Lattice constant a: calculated and measured

### CaB2C2 (I4/mcm)
| source | value | notes |
|---|---|---|
| PBE | 5.365 Å | calculated |
| HSE06 | 5.336 Å | calculated |
| r2SCAN | 5.346 Å | calculated |
| expt. | 5.373 Å | X-ray powder diffraction |

### Cs2PdI6 (I4/mmm)
| source | value | notes |
|---|---|---|
| r2SCAN | 9.123 Å | calculated |
| PBEsol | 8.865 Å | calculated |
| expt. | 8.987 Å | single crystal, single-crystal X-ray diffraction |

### Sc2H3P3O9 (P63/m)
| source | value | notes |
|---|---|---|
| PBE | 8.543 Å | calculated |
| expt. | 8.306 Å | 293 K, diffraction |

### NbOBr3 (P-421m)
| source | value | notes |
|---|---|---|
| HSE06+D3 | 11.87 Å | calculated |
| r2SCAN+D3(BJ) | 11.64 Å | calculated |
| expt. | 11.636 Å | X-ray diffraction |

### CuGaCr4S8 (F-43m)
| source | value | notes |
|---|---|---|
| PBE | 9.976 Å | calculated |
| expt. | 9.92 Å | A-site-ordered spinel (breathing pyrochlore), 300 K, synchrotron powder XRD |
| expt. | 9.907 Å | cubic breathing pyrochlore (A-site ordered spinel), 35 K, powder XRD |

### ScPo (P63/mmc)
| source | value | notes |
|---|---|---|
| r2SCAN | 4.087 Å | calculated |
| expt. | 4.206 Å | diffraction |

### BaGaSiH (P3m1)
| source | value | notes |
|---|---|---|
| PBEsol | 4.249 Å | calculated |
| expt. | 4.293 Å | powder, diffraction |

### PrCu2Si2 (I4/mmm)
| source | value | notes |
|---|---|---|
| PBEsol | 4.01 Å | calculated |
| expt. | 4.085 Å | ThCr2Si2 type, powder, 300 K, X-ray diffraction |